DFT results

Dy<sub>3</sub>Ni<sub>6</sub>Ga<sub>2</sub> (Im-3m) | DFT (r2SCAN) | interband ε2 (3 eV) 11 | interband ε2 (5 eV) 6.9
ZrCoSi (Pnma), (010)-oriented surface, 5.7 Å film | hybrid DFT (HSE06) | theoretical band gap 0.00 eV
AgInTe<sub>2</sub> (P-4m2) | PET-MAD-S 1.6 (machine-learned potential) | volume 34.0 Å³/atom; vs experiment: AgInTe2 (I-42d): volume 33.02 Å³/atom (diffraction)
SrMnF<sub>6</sub> (R-3m) | DFT (r2SCAN) | volume 12.4 Å³/atom
BaAgO<sub>2</sub> (P4/mmm) | DFT (r2SCAN) | energy of formation -1.62 eV/atom
Ba<sub>3</sub>CaGa<sub>4</sub> (C2/m) | DFT (r2SCAN) | states at the Fermi level 0.84 per eV per atom
HfO<sub>2</sub> (Pca2<sub>1</sub>), interstitial C atom | r2SCAN with HSE06 band edges | transition level above valence band (0/-1) 3.62 eV | transition level below conduction band (0/-1) 2.46 eV | transition level above valence band (-1/-2) 3.72 eV | transition level below conduction band (-1/-2) 2.37 eV
BiSbF<sub>8</sub> (P2<sub>1</sub>/m), mobile holes (h⁺) | r2SCAN+SOC (remark: The holes are so heavy that they may hop rather than move in bands, which the calculation assumes) | Seebeck coefficient at 900 K (doping 1e+18 per cm³) 805 μV/K | Seebeck coefficient at 900 K (doping 1e+19 per cm³) 606 μV/K | Seebeck coefficient at 900 K (doping 1e+20 per cm³) 408 μV/K | Seebeck coefficient at 900 K (doping 1e+21 per cm³) 206 μV/K
Tl<sub>3</sub>Tm<sub>2</sub>BiSe<sub>6</sub> (C2/m) | r2SCAN+rVV10 | electron density of states mass 0.46 m_e | effective density of conduction states at 300 K 7.8e+18 per cm³ | distance to the next conduction band 0.84 eV | hole mass 0.34 m_e | hole density of states mass 0.37 m_e | effective density of valence states at 300 K 5.6e+18 per cm³
AuAlTe2 (I-42d) | MACE-MPA-0 (machine-learned potential) | shear modulus (Hill average) 14.91 GPa | Young's modulus (Hill average) 40.47 GPa | elastic constant C11 59.14 GPa | elastic constant C12 39.60 GPa | elastic constant C13 41.64 GPa | elastic constant C33 60.85 GPa
C<sub>10</sub>H<sub>14</sub>MgN<sub>4</sub>O<sub>8</sub> (P-1), -0.75% biaxial strain in the (001) plane | SevenNet-l3i5+D3(BJ) (machine-learned potential) | volume 9.0 Å³/atom; vs experiment: unstrained C10H14MgN4O8 (P-1): volume 9.69 Å³/atom (293 K, diffraction)
CaCuN (P4<sub>2</sub>/mmc) | PET-MAD-S 1.6 (machine-learned potential) | energy of formation -0.67 eV/atom
TiFeAs (P4/nmm) | DFT (r2SCAN) | reflectance (450 nm) 51 % | reflectance (550 nm) 55 % | reflectance (633 nm) 59 % | reflectance (650 nm) 60 %
Zr<sub>5</sub>N<sub>6</sub> (C2/m) | r2SCAN, at 300 K with vibrations | volume at 300 K with vibrations by r2SCAN 13.02 Å³ per atom
BaGaSiH (P3m1) | DFT (r2SCAN) | distance to the next valence band 0.02 eV
FeC4O4Br2 (C2) | r2SCAN+U+rVV10 | mean Bader charge (Fe) 1.02 e | mean Bader charge (C) 1.13 e | mean Bader charge (O) -1.15 e | mean Bader charge (Br) -0.47 e
ZnSiAs<sub>2</sub>(110) [I-42d]/Ga<sub>2</sub>AsP(100) [P-4m2] [zincblende (110)] | hybrid DFT (HSE06) (remark: not checked against measurements) | valence offset (film less substrate) 0.07 eV | conduction offset (film less substrate) 0.00 eV
InGaAs (In content 81.25%)/In<sub>0.4375</sub>Al<sub>0.4375</sub>Ga<sub>0.125</sub>As heterostructure, strained to InP (001) | HSE06+SOC | electron barrier from the first layer into the second 0.566 eV | hole barrier from the first layer into the second 0.305 eV | theoretical first layer's gap 0.421 eV | theoretical second layer's gap 1.29 eV
K<sub>2</sub>CuAs (Cmcm), mobile holes (h⁺) | r2SCAN+SOC (remark: The undoped crystal's own electrons and holes change the coefficient by 10 μV/K or more up to 10¹⁸ per cm³ at 900 K, and the second set's often at heavier doping and lower temperature too. Those values hang on the gap, and on giving electrons and holes the same relaxation time. r2SCAN usually makes a gap too narrow. HSE06 gives these bands a gap of 1.87 eV) | Seebeck coefficient at 300 K (doping 1e+18 per cm³) 636 μV/K | Seebeck coefficient at 300 K (doping 1e+19 per cm³) 440 μV/K | Seebeck coefficient at 300 K (doping 1e+20 per cm³) 256 μV/K | Seebeck coefficient at 300 K (doping 1e+21 per cm³) 119 μV/K
LiCaN (Pnma) | DFT (r2SCAN) | theoretical least direct gap 1.91 eV
BaMo<sub>2</sub>O<sub>2</sub>(P<sub>2</sub>O<sub>7</sub>)<sub>2</sub> (P2<sub>1</sub>/c), (010)-oriented surface, outermost layer a half layer of O, subsurface a half layer of O, MoP, O, O, O, O, P, O, O, Ba, O, O, P, O, O, O, O, MoP, 2 O, 2 O and MoP | r2SCAN+U | filled surface states above valence top 0.39 eV | empty surface states below conduction bottom 1.16 eV | tensile surface stress averaged over directions 1.7 N/m
SnO (P6<sub>3</sub>mc) | vdW-DF2 | lowest optical phonon at the zone centre (negative if imaginary) 19.70 cm⁻¹
V<sub>3</sub>Si/a-ZrO<sub>2</sub> | r2SCAN with HSE06 band edges (remark: a learned potential made the glass; doubtful) | hole barrier 3.936 eV
sulfoapatite Ba<sub>10</sub>(PO<sub>4</sub>)<sub>6</sub>S, (01-11)-oriented surface, outermost layer O, subsurface Ba, O, O, PO, Ba, O, Ba, O, P and BaO<sub>3</sub>, from the bulk band edges | hybrid DFT (HSE06) | surface electron affinity 0.38 eV